r2SCAN+rVV10 gives K3LuCl6 in R-3 an abs(C_Q) for Cl of 7.59 MHz and a Cl NQR frequency ν_NQR (highest line) of 3.81 MHz.
LDA gives Au2In in Fd-3m a mean atomic volume of 19.5 Å³ per atom.
r2SCAN+rVV10 gives SeTeZr in P3m1, #156 a mean atomic volume of 28.4 Å³ per atom.
r2SCAN predicts that MoNbRuV in P4mm, #99 has a spectral extent of optical hyperbolicity of 0.00 eV and an absorptive part ε_2 of the interband dielectric function averaged from 800 to 2500 nm of 64.
r2SCAN+rVV10 with HSE06 band edges gives a Cd-site vacancy in As4CdIn4S in R3m, #160 (in the growth that favours it most) a formation energy ΔE_f with the Fermi level at the center of the bandgap of 1.98 eV.
r2SCAN gives Mo13Ta3 in Amm2, #38 a ρλ figure of merit along the worst transport axis of 8.98 ×10⁻¹⁶ Ω m².
r2SCAN gives BaCuFTe in P4/nmm, #129 a mean atomic volume of 23.0 Å³ per atom.
r2SCAN predicts that CaNiP2Pd in I-4m2, #119 has a L* of 70, an a* (CIELAB colour) of 0.00, a b* of 2 and a C* value in CIELAB color space of 2.
r2SCAN gives Ca2Si3Zn in Fmmm, #69 (remark: metallic, and in good metals electrons carry most of the heat) a K/G of 1.37, a speed of longitudinal sound waves of 6.59 km s⁻¹, a v_t of 4.01 km s⁻¹, an average sound velocity of 4.43 km s⁻¹, a T_Debye of 481 K and a κ_min of 1.1 W m⁻¹ K⁻¹.
HSE06 gives Ag3AuGa2In2Te8 in P-4, #81 a theoretical energy gap of 0.88 eV.
AM05 gives zinc-blende silicon carbide (+1% biaxial strain in the (111) plane) (remark: without LO-TO splitting) an ω_max(Γ) of 783 1/cm. As measured, unstrained SiC (3C (zinc blende), F-43m) has a highest zone-centre phonon of 797.5 cm⁻¹ (292 K, FTIR reflectance).
r2SCAN gives Cu2HfS2Se in C2/m, #12 an energy above the convex hull of 24 meV per atom, a cohesive energy of the solid of 4.72 eV atom⁻¹, a density of 6.40 g/cm3 and a formation enthalpy with spin-orbit coupling of -0.955 eV atom⁻¹.
r2SCAN gives GeO4Rh in I4_1md, #109 an absorption cross section per particle volume (C_abs/V) for a small sphere immersed in water, 400 to 700 nm of 7.8 μm²/μm³ and an absorption cross section per particle volume (C_abs/V) for a small sphere immersed in water, 700 to 1350 nm of 9.1 μm²/μm³.
r2SCAN+rVV10 predicts that rhombohedral chromium tribromide has a ΔE_f of -1.08 eV atom⁻¹. Measurements on it find a formation enthalpy of -427 kJ/mol (298 K).
MACE-MPA-0+D3(BJ) (machine-learned potential) gives Br2Sr2Te in R-3m, #166 (remark: without LO-TO splitting) an ω_max(Γ) of 152 1/cm.
r2SCAN gives K2LiPO4 in C2/m a m_e* of 0.53 m_0.
r2SCAN+rVV10 gives C6H17BClN in P21 a C–H nearest-neighbor distance of 1.09 Å, a H–B nearest-neighbor distance of 1.20 Å, a C–N nearest-neighbor distance of 1.51 Å and a B–Cl nearest-neighbor distance of 1.89 Å.
a hybrid's calculation of manganese's light (HSE06 ΔSCF on r2SCAN+U's structure, scaled to measurement) predicts that F2Mg3O10Si4 in Cc, #9 (ion: Mn2+) has a Mn²⁺ emission energy of 1.79 eV.
r2SCAN predicts that K2O12SrV4 in P4/nbm, #125 (remark: without LO-TO splitting) has an ω_max(Γ) of 997 1/cm.
r2SCAN gives Mn2TaAl in P4/mmm an EFG tensor eigenvalue V_zz for Mn of -0.81 ×10²¹ V/m², a η of the EFG at Mn of 0.00, an abs(C_Q) for Mn of 6.43 MHz, a Mn NQR frequency ν_NQR (highest line) of 1.93 MHz, an EFG tensor eigenvalue V_zz for Ta of 10.1 ×10²¹ V/m² and a η of the EFG at Ta of 0.00.
r2SCAN with HSE06 band edges gives a Rh antisite on the Sb site in O6RhSbSr2 in P2_1/c, #14 (remark: further charges may be stable) a Franck-Condon shift d_FC for capture of a hole by a center of charge -1 of 0.21 eV, a mean phonon energy E_ph for capture of a hole by the -1 charge state of 40 meV, a lower bound on the electron–phonon coupling strength (Huang–Rhys S) for hole capture at defect charge -1 of 5.3 and a full width at half maximum of the emission band at 300 K for hole capture at charge -1 of 0.27 eV.
r2SCAN gives N3O2Zr8 in C2/m, #12 a density of 6.92 g/cm3, a ΔE vs. competing phases of 49 meV per atom, a cohesive energy of the solid of 6.84 eV atom⁻¹ and a total DOS at the Fermi energy of 0.47 per eV per atom.
r2SCAN gives Ca2Ge3InRh4 in P-4m2, #115 a spectral extent of optical hyperbolicity of 0.00 eV and an absorptive part ε_2 of the interband dielectric function averaged from 800 to 2500 nm of 41.
HSE06 predicts that Li4P2O7 in P21/c has a theoretical energy gap of 7.74 eV.